Calculated properties

Formula	Space group	Case	lab value	Method	Remark	Result
tetragonal SnSi5C6	#115	neutral missing C atom (site 2 of 3), 48-atom supercell	-	DFT (PBEsol)	doubtful	net spin moment of the cell 0.334 μB; largest spin moment on one atom 0.020 μB
Cs2ZnSiSe4	Fddd	-	-	r2SCAN+rVV10 shifted to the HSE06 gap	-	refractive index at 589 nm (along a) 2.24; refractive index at 589 nm (along b) 2.11; refractive index at 589 nm (along c) 2.12
monoclinic Mg2CdZnSe4	#8	-	-	DFT (r2SCAN)	-	formation energy -1.1 eV/atom
chalcopyrite MgGeP2	-	-	-	hybrid DFT (HSE06)	-	lattice thermal conductivity along a at 300 K by the Boltzmann equation in HSE06 23.16 W/(m K); lattice thermal conductivity along b at 300 K by the Boltzmann equation in HSE06 23.16 W/(m K); lattice thermal conductivity along c at 300 K by the Boltzmann equation in HSE06 26.33 W/(m K); free path beyond which half of the heat is carried at 300 K by the Boltzmann equation in HSE06 207.8 nm; mean lattice thermal conductivity with one isotope of each element at 300 K by the Boltzmann equation in HSE06 25.56 W/(m K); share of the heat-carrying phonons' scattering that is by four-phonon collisions at 300 K by the Boltzmann equation in HSE06 6.4 %
cubic Ba2MgRuO6	#225	-	-	DFT (r2SCAN)	-	unscreened plasma energy of free electrons 1.43 eV; lowest plasmon 0.70 eV; width of clear window above plasmon 0.73 eV; sunlight absorbed by an opaque piece 76 %; daylight through a 10 nm film 51 %; mean interband ε2 from 800 to 2500 nm 0.62
monoclinic AsSF	#11	-	-	r2SCAN and r2SCAN+rVV10	-	highest polar longitudinal frequency 596 cm-1
monoclinic K3CeU2Se6	#12	-	-	r2SCAN+rVV10	-	effective density of valence states at 300 K 4.2e+20 per cm³; distance to the next valence band of its spin 0.00 eV; distance to the valence top of the other spin 2.19 eV
monoclinic Cr6C5	#12	-	-	HISS+SOC	-	calculated band gap 0.0 eV
rhombohedral Cu4SnAs10	#160	-	-	PET-OMat-S (machine-learned potential)	-	lowest optical phonon at the zone centre (negative if imaginary) 38.92 cm⁻¹
monoclinic Sr3Cr2ZrO9	#5	-	-	r2SCAN+U	-	electron effective mass 21.00 m_e
triclinic C6H8Na2O11S2	#2	-	-	r2SCAN+rVV10	-	energy above hull 132 meV/atom; cohesive energy 4.63 eV/atom; density 2.18 g/cm³
InPS4	I-4	-	volume 23.87 Å³/atom (diffraction)	LAK	-	volume 26 Å³/atom